## CaPd$_{2}$Bi$_{2}$ (P4/nmm)
r2SCAN results
magnetic moment: 0.0 Bohr magnetons per atom

## K2NiO2 (Immm)
r2SCAN+rVV10 results
magnetic moment: 0.0 Bohr magnetons per atom

## Sc$_{2}$InH$_{2}$ (I4/mmm)
r2SCAN results
magnetic moment: 0.0 Bohr magnetons per atom

## La$_{2}$CuTcO$_{6}$ (P2$_{1}$/c)
r2SCAN+rVV10 results
magnetic moment: 0.0 Bohr magnetons per atom

## alpha-Co(0001) surface (P6$_{3}$/mmc), 15.8 Å film
LDA results
magnetic moment: 1.6 Bohr magnetons per atom

## Li$_{2}$CaTiO$_{4}$ (Pnma)
r2SCAN results
magnetic moment: 0.0 Bohr magnetons per atom

## langasite-type La$_{3}$Zn$_{3}$SbSi$_{2}$O$_{14}$
HSE06 results
magnetic moment: 0.0 Bohr magnetons per atom

## FeBeB (P4/nmm)
r2SCAN results
magnetic moment: 0.0 Bohr magnetons per atom

## hexagonal K$_{3}$Bi (P6$_{3}$/mmc)
PBE results
magnetic moment: 0.0 Bohr magnetons per atom

## LaCuPb (P63mc)
r2SCAN results
magnetic moment: 0.0 Bohr magnetons per atom

## CaFeF$_{4}$ (I4/mcm)
r2SCAN+U results
magnetic moment: 0.0 Bohr magnetons per atom

## Fe2MnSn (Cmcm)
PBE results
magnetic moment: 1.8 Bohr magnetons per atom
observed: Fe2MnSn (P63/mmc): saturation moment per atom 1.468 μB (polycrystal, 10 K)

## Tl$_{2}$PbBi$_{2}$O$_{6}$ (P-3)
r2SCAN+rVV10 results
magnetic moment: 0.0 Bohr magnetons per atom

## Cu2Sb-type MnAlGe
r2SCAN+rVV10 results
magnetic moment: 0.8 Bohr magnetons per atom
observed: saturation moment per atom 0.567 μB (Cu2Sb type, spontaneous moment)

## CsAuClF$_{2}$ (C2/m)
r2SCAN+rVV10 results
magnetic moment: 0.0 Bohr magnetons per atom

## In2(CN2)3 (C2/m)
r2SCAN results
magnetic moment: 0.0 Bohr magnetons per atom

## Sr(OH)Cl (P6$_{3}$mc)
r2SCAN results
magnetic moment: 0.0 Bohr magnetons per atom

## LaAgO2 (R-3m)
r2SCAN results
magnetic moment: 0.0 Bohr magnetons per atom

## NiSeO4 (Cmcm)
r2SCAN results
magnetic moment: 0.0 Bohr magnetons per atom

## FeOF (P4$_{2}$/m)
r2SCAN+U results
magnetic moment: 0.0 Bohr magnetons per atom

## NaLaMn$_{2}$O$_{6}$ (R32)
r2SCAN+U results
magnetic moment: 0.0 Bohr magnetons per atom

## Mn2SiO4 (Pnma)
r2SCAN+U results
magnetic moment: 0.0 Bohr magnetons per atom

## NaLi$_{4}$F$_{5}$ (C2/m)
HSE06 results
magnetic moment: 0.0 Bohr magnetons per atom

## RbCuSe (P6$_{3}$/mmc)
r2SCAN results
magnetic moment: 0.0 Bohr magnetons per atom

## BeAlWN$_{3}$ (P3m1)
r2SCAN results
magnetic moment: 0.0 Bohr magnetons per atom

## Lu(OH)$_{2}$Br (P2$_{1}$/m)
r2SCAN+D4 results
magnetic moment: 0.0 Bohr magnetons per atom

## CaMg$_{5}$As$_{4}$ (P-3m1)
r2SCAN+rVV10 results
magnetic moment: 0.0 Bohr magnetons per atom

## Au$_{2}$Be (I4/mmm)
r2SCAN results
magnetic moment: 0.0 Bohr magnetons per atom

## LiBF$_{4}$ (Cmcm)
PBE results
magnetic moment: 0.0 Bohr magnetons per atom

## Tl$_{2}$HfCl$_{6}$ (Fm-3m)
r2SCAN+rVV10 results
magnetic moment: 0.0 Bohr magnetons per atom

## NaSrSCl (P4/mmm)
optB86b-vdW results
magnetic moment: 0.0 Bohr magnetons per atom

## Li3PbSn2 (P4/mmm)
r2SCAN results
magnetic moment: 0.0 Bohr magnetons per atom